Calculated properties

r²SCAN predicts that monoclinic Sr2LaSbO6 in P2_1/c (absolute temperature 300 K) has a frequency below which heat is carried in 100 nm grains (50%) of 64 cm-1 and a frequency below which heat is carried in 100 nm grains (90%) of 204 cm-1. r²SCAN gives tetragonal InAl2BN4 in P-42m ((001)-plane biaxial strain: +3%) a volume of 10.5 Å³/atom. r²SCAN predicts that monoclinic Ba3Au2Al4 intermetallic in C2/m has a volume of 28.8 Å³/atom. r²SCAN predicts that orthorhombic LaCo2Al5 intermetallic in Immm has a mean Bader basin volume (La) of 22.4 Å³, a mean Bader basin volume (Co) of 29.5 Å³ and a mean Bader basin volume (Al) of 10.8 Å³. r²SCAN+rVV10 gives orthorhombic yttrium bismuth antimonide Y5BiSb4 in Immm a states at the Fermi level per eV per atom of its element (Y 4d) of 0.13, a states at the Fermi level per eV per atom of its element (Bi 6s) of 0.00, a states at the Fermi level per eV per atom of its element (Bi 6p) of 0.098, a states at the Fermi level per eV per atom of its element (Sb 5s) of 0.00 and a states at the Fermi level per eV per atom of its element (Sb 5p) of 0.080. r²SCAN gives orthorhombic Cs3NaRe6(CN)6S8 in Pmna a mean Bader basin volume (Cs) of 39.5 Å³, a mean Bader basin volume (Na) of 9.9 Å³, a mean Bader basin volume (Re) of 13.3 Å³, a mean Bader basin volume (C) of 12.5 Å³, a mean Bader basin volume (N) of 24.2 Å³ and a mean Bader basin volume (S) of 29.0 Å³. DD-RSH-CAM predicts that a sulfur-for-chlorine substitution in triclinic C21H14BrClN2 in P-1 (remark: further charges may be stable) has a transition level above valence band (0/-1) of 3.02 eV and a transition level below conduction band (0/-1) of 2.35 eV. r²SCAN+rVV10 predicts that trigonal MgCl2(0001) on an orthorhombic Cu2CdSiS4(010) substrate has a work of separation of 0.212 J/m², a shortest distance across of 3.51 Å and an interface dipole of -0.106 eV. r²SCAN predicts that the (011) orthorhombic NiGe surface has an adsorption energy of whole H2O in r2SCAN of -0.25 eV. HSE06 gives C12H16CoN6O2S2 in P-1 a computed band gap of 3.00 eV. r²SCAN gives cubic Cm2Tc2O7 in Fd-3m a sizes of spin moments (with spin-orbit coupling, Cm) of 6.11 μB and a sizes of spin moments (with spin-orbit coupling, Tc) of 1.70 μB. r²SCAN+rVV10 predicts that tetragonal tin fluoride SnF4 in I4/mmm has an energy of formation of -2.67 eV/atom. In experiments on it, the formation enthalpy is -1171 kJ/mol. r²SCAN gives orthorhombic titanium vanadium boride TiVB4 in Immm a width of hyperbolic range of 0.00 eV and a mean interband ε2 from 800 to 2500 nm of 28. r²SCAN predicts that CaNiPtGe2 in I-4m2 has a quadrupole coupling size (Ni) of 3.52 MHz, a highest NQR line (Ni) of 1.76 MHz, a field gradient Vzz (Ge) of 5.24 ×10²¹ V/m², a quadrupole coupling size (Ge) of 24.8 MHz and a highest NQR line (Ge) of 4.13 MHz. r²SCAN gives orthorhombic SrAg2InAl intermetallic in Imm2 a bulk modulus of 56 GPa. r²SCAN gives YWN3 in P21/m a hole mass (at 5° from a) of 0.84 m_e, a hole mass (along b) of 1.1 m_e and a hole mass (at 5° from the normal to the ab plane) of 1.7 m_e. PET-OMat-S (machine-learned potential) predicts that inverse Heusler Mn2CoSi has a lowest optical phonon at the zone centre (negative if imaginary) of 259.3 cm⁻¹. r²SCAN gives monoclinic PdCu3Zn intermetallic in C2/m a computed band gap of 0.00 eV. r²SCAN+rVV10 predicts that triclinic C30H22F10N2O4 in P-1 has an electrons per atom (filled shells, N 2p) of 3.5, a band centre from the valence band top (filled shells, N 2p) of -6.27 eV, an electrons per atom (filled shells, F 2p) of 5.2 and a band centre from the valence band top (filled shells, F 2p) of -6.35 eV. r²SCAN gives monoclinic Fe4PtPd intermetallic in P2/m (remark: doubtful) a density of states within about 0.4 eV of the Fermi level of 0.754 states/eV per atom. HSE06 predicts that cubic strontium europium technetium hydride SrEuTcH6 in F-43m has a computed least direct gap of 1.26 eV. AM05 gives the (11-20) rhombohedral MgCd3S2Se2 surface in R3m (4.2 Å thick film) (remark: doubtful: it includes the strain energy of another functional's geometry) a surface energy of 0.34 J/m2. r²SCAN and r²SCAN+rVV10 predicts that monoclinic niobium oxide Nb2O5 in P2_1/m has a static permittivity of 20.6. Experimentally, Nb2O5 (amorphous) has a static permittivity of 41.4 (ac value). HSE06 gives a neutral Ge interstitial in Ba2Ag4Sn3Ge in P-4m2 (30-atom cell) a density of states within about 0.4 eV of the Fermi level of 0.368 states/eV per atom.